{"compound": "Y5RuRh4", "space_group": "P4/mmm", "method": "r²SCAN", "mean atomic volume [Å3/atom]": 19.9}
{"compound": "ZnMo2O7", "space_group": "R-3", "method": "r²SCAN", "mean atomic volume [Å3/atom]": 18.4}
{"compound": "SrTa2O6", "space_group": "P-31m", "experimental value": "SrTa2O6 (Pnma): volume 13.12 Å³/atom (diffraction)", "method": "DFT-LDA", "mean atomic volume [Å3/atom]": 13.8}
{"compound": "In2Al5N4As3", "space_group": "Cm", "method": "GGA-PBEsol", "mean atomic volume [Å3/atom]": 16.0}
{"compound": "Pd7Al", "space_group": "I4/mmm", "system": "(001) biaxial strain, ε = -0.8%", "method": "MACE-MPA-0 (machine-learned potential)", "mean atomic volume [Å3/atom]": 15.1}
{"compound": "ScGaAlN3", "space_group": "Imm2", "system": "+0.75% uniaxial deformation along [010]", "method": "PET-OMat-S (machine-learned potential)", "mean atomic volume [Å3/atom]": 10.0}
{"compound": "MgCoBO4", "space_group": "Pnma", "method": "r2SCAN+U", "mean atomic volume [Å3/atom]": 8.6}
{"compound": "Sc3Cu4Ge4", "space_group": "Immm", "method": "r²SCAN", "mean atomic volume [Å3/atom]": 15.7}